Computed values

Formula	Space group	Theory	Result	expt.
CrRb₂Br₆	Fm3̄m	r²SCAN+U+rVV10	V_zz(Rb) 0.00 ×10²¹ V/m²; V_zz(Cr) -0.01 ×10²¹ V/m²; V_zz(Br) 13.3 ×10²¹ V/m²; Br quadrupolar asymmetry parameter η_Q 0.00; Br quadrupolar coupling magnitude 99.0 MHz; highest Br NQR frequency 49.5 MHz	-
manganese iron cyclotetraphosphate	C2/c	r²SCAN+U	V_zz(Mn) 1.95 ×10²¹ V/m²; Mn quadrupolar asymmetry parameter η_Q 0.60; Mn quadrupolar coupling magnitude 15.6 MHz; highest Mn NQR frequency 4.41 MHz; V_zz(Fe) 16.8 ×10²¹ V/m²; Fe quadrupolar asymmetry parameter η_Q 0.10	-
Hf3ZrRh2	P4mm	r2SCAN	V_zz(Zr) 2.63 ×10²¹ V/m²; Zr quadrupolar asymmetry parameter η_Q 0.00; Zr quadrupolar coupling magnitude 11.2 MHz; highest Zr NQR frequency 3.36 MHz	-
ZnSrGe₂O₆	C2/c	r2SCAN	V_zz(Sr) 7.97 ×10²¹ V/m²; Sr quadrupolar asymmetry parameter η_Q 0.07; Sr quadrupolar coupling magnitude 58.8 MHz; highest Sr NQR frequency 9.79 MHz; V_zz(Zn) -8.59 ×10²¹ V/m²; Zn quadrupolar asymmetry parameter η_Q 0.21	-
caesium lithium tungstate	Cc	r2SCAN	V_zz(Cs) 2.20 ×10²¹ V/m²; Cs quadrupolar asymmetry parameter η_Q 0.05; Cs quadrupolar coupling magnitude 0.182 MHz; highest Cs NQR frequency 0.039 MHz; V_zz(Li) -0.02 ×10²¹ V/m²; Li quadrupolar asymmetry parameter η_Q 0.24	-
MoRhPt4	C2/m	r2SCAN	V_zz(Mo) 2.89 ×10²¹ V/m²; Mo quadrupolar coupling magnitude 1.54 MHz; highest Mo NQR frequency 0.459 MHz; V_zz(Rh) 2.26 ×10²¹ V/m²; Rh quadrupolar asymmetry parameter η_Q 0.66	-
Ni₆FeTi	P4/mmm	r2SCAN	V_zz(Ti) -1.11 ×10²¹ V/m²; Ti quadrupolar asymmetry parameter η_Q 0.00; Ti quadrupolar coupling magnitude 6.61 MHz; highest Ti NQR frequency 1.42 MHz; V_zz(Fe) 0.95 ×10²¹ V/m²; Fe quadrupolar asymmetry parameter η_Q 0.00	-
TmH₂Br	R3̄m	r²SCAN+rVV10	V_zz(Br) 4.88 ×10²¹ V/m²; Br quadrupolar asymmetry parameter η_Q 0.00; Br quadrupolar coupling magnitude 36.4 MHz; highest Br NQR frequency 18.2 MHz	-
TeSe	Cmcm	r²SCAN+rVV10	V_zz(Te) -5.90 ×10²¹ V/m²; Te quadrupolar asymmetry parameter η_Q 0.86; V_zz(Se) 13.9 ×10²¹ V/m²; Se quadrupolar asymmetry parameter η_Q 0.64	-
Ni₂LaSrGe₄	Amm2	r2SCAN	V_zz(Sr) 1.75 ×10²¹ V/m²; Sr quadrupolar asymmetry parameter η_Q 0.85; Sr quadrupolar coupling magnitude 12.9 MHz; highest Sr NQR frequency 2.02 MHz; V_zz(La) -3.99 ×10²¹ V/m²; La quadrupolar asymmetry parameter η_Q 0.83	-
LiRb₂SbS₄	Fddd	r²SCAN+rVV10	V_zz(S) 19.0 ×10²¹ V/m²; S quadrupolar asymmetry parameter η_Q 0.03; S quadrupolar coupling magnitude 31.8 MHz; highest S NQR frequency 15.9 MHz	-
strontianite (SrCO3)	Pnma	r2SCAN	V_zz(Sr) 1.10 ×10²¹ V/m²; Sr quadrupolar asymmetry parameter η_Q 0.07; Sr quadrupolar coupling magnitude 8.11 MHz; highest Sr NQR frequency 1.35 MHz; V_zz(C) 3.12 ×10²¹ V/m²; C quadrupolar asymmetry parameter η_Q 0.03	field gradient asymmetry 0.16 (for Sr, by nuclear magnetic resonance, on a powder), quadrupole coupling 8.4 MHz (for Sr, for ⁸⁷Sr, by nuclear magnetic resonance, on a powder)
C9H10ClNO3S	P-1	r²SCAN+rVV10	V_zz(N) -8.38 ×10²¹ V/m²; N quadrupolar asymmetry parameter η_Q 0.39; N quadrupolar coupling magnitude 4.14 MHz; highest N NQR frequency 3.51 MHz; V_zz(S) 6.73 ×10²¹ V/m²; S quadrupolar asymmetry parameter η_Q 0.29	-
LaNi5As2	Immm	r2SCAN	V_zz(La) -4.42 ×10²¹ V/m²; La quadrupolar asymmetry parameter η_Q 0.48; La quadrupolar coupling magnitude 22.0 MHz; highest La NQR frequency 4.60 MHz; V_zz(As) -5.72 ×10²¹ V/m²; As quadrupolar asymmetry parameter η_Q 0.78	-
V3MnFe	C2/m	r2SCAN	V_zz(Mn) 0.18 ×10²¹ V/m²; Mn quadrupolar asymmetry parameter η_Q 0.52; Mn quadrupolar coupling magnitude 1.45 MHz; highest Mn NQR frequency 0.415 MHz; V_zz(Fe) -0.94 ×10²¹ V/m²; Fe quadrupolar asymmetry parameter η_Q 0.17	-
ZrHo₂S₅	Pnma	r2SCAN	V_zz(Zr) 4.31 ×10²¹ V/m²; Zr quadrupolar asymmetry parameter η_Q 0.91; Zr quadrupolar coupling magnitude 18.3 MHz; highest Zr NQR frequency 4.92 MHz	-